Computed values

zinc-blende CdTe [F-43m], +1.5% biaxial strain in the (001) plane by PET-OMAD-S+D3(BJ) (machine-learned potential) -> volume 33.2 Å³/atom; vs experiment: unstrained CdTe (F-43m): volume = 34.01 Å³/atom (diffraction)
CrO₅SiTi [C2/c] by r²SCAN+U -> volume 11.2 Å³/atom
AuCaP [P6₃/mmc] by r²SCAN+rVV10 -> volume 20.5 Å³/atom; vs experiment: volume = 20.47 Å³/atom (diffraction)
ordered RhSn₀.₅Ge₀.₅ [P2₁/c] by r2SCAN meta-GGA -> volume 16.9 Å³/atom
CeO₆U₂ [C2/c] by r²SCAN+U -> volume 13.6 Å³/atom
PbThI6 [R-3] by r²SCAN+rVV10 -> volume 44.2 Å³/atom
AcHfF7 [R3] by r2SCAN meta-GGA -> volume 13.0 Å³/atom
MgRhPdSb [F-43m], no spin by r2SCAN meta-GGA -> volume 16.3 Å³/atom
LiAlS2 [P-4m2] by r2SCAN meta-GGA -> volume 19.5 Å³/atom
MoV3O8 [Cm] by SevenNet-0 (machine-learned potential) -> volume 12.6 Å³/atom
AcPRu [P6₃/mmc] by r²SCAN+rVV10 -> volume 21.9 Å³/atom
Al₃BaSn [I4mm] by DFT (PBEsol) -> volume 24.7 Å³/atom
SrSi₂ (strontium disilicide) [P6/mmm] by RPBE -> volume 23.8 Å³/atom; vs experiment: SrSi2 (P4132): volume = 23.26 Å³/atom (diffraction)
GaMg₂Pd [F4̄3m] by r2SCAN meta-GGA -> volume 16.4 Å³/atom
LiAsF₆ (lithium hexafluoroarsenate) [R3̄] by r2SCAN meta-GGA (remark: doubtful: two programs disagree under PBEsol) -> volume 11.2 Å³/atom
HfPtSi [F4̄3m], (111) in-plane biaxial strain of +1.5% by RPBE -> volume 19.7 Å³/atom; vs experiment: unstrained HfPtSi (Pnma): volume = 15.91 Å³/atom (diffraction)
GaN₃Sc₂ [P3̄m1] by DFT (PBEsol) -> volume 10.6 Å³/atom
AlNbRhRu [P4mm] by DFT (PBEsol) -> volume 14.3 Å³/atom
AuS₂V [R3̄m] by r2SCAN meta-GGA -> volume 18.9 Å³/atom; vs experiment: AuS2V (P63/mmc): volume = 16.49 Å³/atom (diffraction)
As₂Sn₂Sr [P3̄m1] by r2SCAN meta-GGA -> volume 29.9 Å³/atom; vs experiment: As2Sn2Sr (R3m): volume = 27.27 Å³/atom (diffraction)
AlB2-type TiB2 [P6/mmm] by MS2 -> volume 8.5 Å³/atom; vs experiment: volume = 8.55 Å³/atom (diffraction)
BaGe₂S₅ [P31m] by HSEsol -> volume 23.9 Å³/atom; vs experiment: BaGe2S5 (Fd-3m): volume = 25.84 Å³/atom (diffraction)
Cl₆CuK₂Na [P2₁/c] by r²SCAN+rVV10 -> volume 24.2 Å³/atom
rock-salt sodium chloride by PBE+D3(BJ) -> volume 21.7 Å³/atom; vs experiment: volume = 22.43 Å³/atom (diffraction)
IrK₂MnO₆ [Fm3̄m] by r²SCAN+U -> volume 11.6 Å³/atom
PbBPO₅ (lead borophosphate) [P3₁21] by HSE06 hybrid DFT -> volume 12.0 Å³/atom; vs experiment: volume = 11.55 Å³/atom (diffraction)
Hf2Ni2AlSb [P-4m2] by r2SCAN meta-GGA -> volume 17.9 Å³/atom
O₄ScU [R3̄m] by r2SCAN meta-GGA -> volume 11.9 Å³/atom
CuF₉FeSr₂ [P2₁] by PBE+U -> volume 14.3 Å³/atom
K₂NiP₂ [Cmcm] by DFT (PBE) -> volume 25.1 Å³/atom; vs experiment: volume = 24.76 Å³/atom (diffraction)
BaO₃Po [P6₃mc] by r2SCAN meta-GGA -> volume 26.4 Å³/atom
Al3B4 [Immm] by r2SCAN meta-GGA -> volume 9.3 Å³/atom